formula & space group & case & experiment & theory & remark & result \\
\hline
LaAgSb$_{2}$ (lanthanum silver antimonide) & P4/nmm & - & linear thermal expansion coefficient = 15 10⁻⁶/K (single crystal, 300 K, capacitive dilatometry of Bud'ko et al.) & PBEsol & - & lowest Γ-point phonon frequency excluding acoustic modes (imaginary reported as negative) 54.33 cm⁻¹; average linear thermal expansion coefficient at room temperature 13.66 10⁻⁶/K; mean Gruneisen parameter ⟨γ⟩ (300 K) 1.765; C$_{p}$ at room temperature 100.40 J/(mol K); entropy S at T = 298.15 K 176.56 J/(mol K) \\
KBa$_{2}$SbO & P4/mmm & - & - & PBEsol, quasi-harmonic to first order, at constant pressure & - & C$_{p}$ at room temperature (PBEsol) 124.5 J/(mol K) \\
RbTlNi$_{3}$S$_{4}$ (rubidium thallium nickel sulfide) & Fmm2 & element: Ni & - & PET-MAD, harmonic (on a structure that the potential relaxed and DFT didn't) & - & MLIP ratio of the top to the bottom of the first phonon gap (1 if gapless) 1.06; zero-point vibrational energy (ZPVE) from a machine-learning interatomic potential 35.4 meV per atom; S$_{vib}$ (298 K, MLIP) 315.0 J/(mol K); harmonic heat capacity at 298 K by a learned potential 205.2 J/(mol K); MLIP-predicted mean nickel phonon frequency 196 cm⁻¹ \\
ThCr2Si2-type LaCo$_{2}$Si$_{2}$ & - & - & - & PBEsol & - & lowest Γ-point phonon frequency excluding acoustic modes (imaginary reported as negative) 155.7 cm⁻¹; average linear thermal expansion coefficient at room temperature 8.757 10⁻⁶/K; mean Gruneisen parameter ⟨γ⟩ (300 K) 1.413; C$_{p}$ at room temperature 114.35 J/(mol K); entropy S at T = 298.15 K 133.85 J/(mol K) \\
KF & Fm-3m & - & linear thermal expansion coefficient = 31.4 10⁻⁶/K (cubic), Grüneisen parameter = 1.5, heat capacity = 11.73 cal/(mol K) (298 K), standard entropy = 66.6 J/(mol K) (298.15 K, evaluated compilation) & PET-OMAD-S (machine-learned potential) & - & average linear thermal expansion coefficient at room temperature 38.06 10⁻⁶/K; mean Gruneisen parameter ⟨γ⟩ (300 K) 1.708; C$_{p}$ at room temperature 50.16 J/(mol K); entropy S at T = 298.15 K 68.22 J/(mol K) \\
SrVTcB$_{6}$ (strontium vanadium technetium boride) & Imm2 & - & - & PBEsol, quasi-harmonic to first order, at constant pressure & - & C$_{p}$ at room temperature (PBEsol) 154.8 J/(mol K) \\
YAlN$_{2}$ (yttrium aluminum nitride) & P3m1 & - & - & PET-OMAD-S (machine-learned potential) & - & entropy S at T = 298.15 K 73.16 J/(mol K) \\
Ca3Cu3Ge4 & Cmcm & - & - & PET-MAD, by thermodynamic integration & - & T$_{m}$ (universal MLIP) 1233 K; heat of fusion by a universal potential 213 kJ/mol; ΔV$_{fus}$/V from a universal MLIP 5.5 % \\
rock-salt silver monobromide (AgBr) & - & 4 GPa & AgBr (Fm-3m) at ambient pressure: Grüneisen parameter = 2.05 (298 K), standard entropy = 107.1 J/(mol K) (298.15 K, evaluated compilation); AgBr (cubic, Fm-3m) at ambient pressure: linear thermal expansion coefficient = 35 10⁻⁶/K (350 K), heat capacity = 52.38 J/(mol K) & PBEsol & - & average linear thermal expansion coefficient at room temperature 17.37 10⁻⁶/K; mean Gruneisen parameter ⟨γ⟩ (300 K) 2.012; C$_{p}$ at room temperature 50.48 J/(mol K); entropy S at T = 298.15 K 96.88 J/(mol K) \\
antifluorite Li2Se & Fm-3m & - & heat capacity = 71.47 J/(mol K) (298.15 K), standard entropy = 71.2 J/(mol K) (298 K) & PET-OMAD-S (machine-learned potential) & - & average linear thermal expansion coefficient at room temperature 25.55 10⁻⁶/K; mean Gruneisen parameter ⟨γ⟩ (300 K) 1.262; C$_{p}$ at room temperature 67.38 J/(mol K); entropy S at T = 298.15 K 76.86 J/(mol K) \\
Y$_{2}$PSe & I4$_{1}$/amd & - & - & PBEsol, quasi-harmonic to first order, at constant pressure & - & C$_{p}$ at room temperature (PBEsol) 95.2 J/(mol K) \\
intermetallic LiZr$_{2}$TcIn$_{2}$ & P4/mmm & - & - & a learned potential, harmonic, at constant volume, on a structure that the potential relaxed and DFT didn't & - & harmonic heat capacity at 298 K by a learned potential 140.4 J/(mol K) \\
rock-salt sodium hydride (NaH) & - & - & linear thermal expansion coefficient = 64 10⁻⁶/K (300 to 673 K), heat capacity = 36.4 J/(mol K) (298.15 K, evaluated compilation), standard entropy = 40 J/(mol K) (298.15 K, evaluated compilation) & PBE & doubtful & average linear thermal expansion coefficient at room temperature 37.42 10⁻⁶/K; mean Gruneisen parameter ⟨γ⟩ (300 K) 1.287; C$_{p}$ at room temperature 36.14 J/(mol K); entropy S at T = 298.15 K 38.96 J/(mol K) \\
Ba$_{4}$N$_{2}$ClF & R$\bar{3}$m & - & - & PBEsol, harmonic & - & S$_{vib}$ (298 K, PBEsol) 326.4 J/(mol K); lowest phonon frequency at cell-doubling q-points (PBEsol, negative if imaginary) 17 cm⁻¹; highest zone-centre vibrational frequency in PBEsol neglecting LO–TO splitting 420 cm⁻¹; average phonon frequency (PBEsol) 132 cm⁻¹; E$_{ZPE}$ from PBEsol phonons 24.6 meV per atom; ω$_{upper}$/ω$_{lower}$ for the first phonon band gap (PBEsol, 1 if none) 1 \\
beta-NaFeO2-type zinc germanium dinitride (ZnGeN2) & - & element: Ge & - & a learned potential, harmonic, at constant volume, on a structure that the potential relaxed and DFT didn't & - & harmonic heat capacity at 298 K by a learned potential 69.2 J/(mol K) \\
GeSiC$_{2}$ & P$\bar{4}$m2 & - & - & PET-OMAD-S (machine-learned potential) & - & lowest Γ-point phonon frequency excluding acoustic modes (imaginary reported as negative) 279.5 cm⁻¹; average linear thermal expansion coefficient at room temperature 2.907 10⁻⁶/K; linear thermal expansivity normal to the c-axis at room temperature 2.565 10⁻⁶/K; linear expansion coefficient α$_{∥c}$ at room temperature 3.590 10⁻⁶/K; mean Gruneisen parameter ⟨γ⟩ (300 K) 0.749; C$_{p}$ at room temperature 60.92 J/(mol K) \\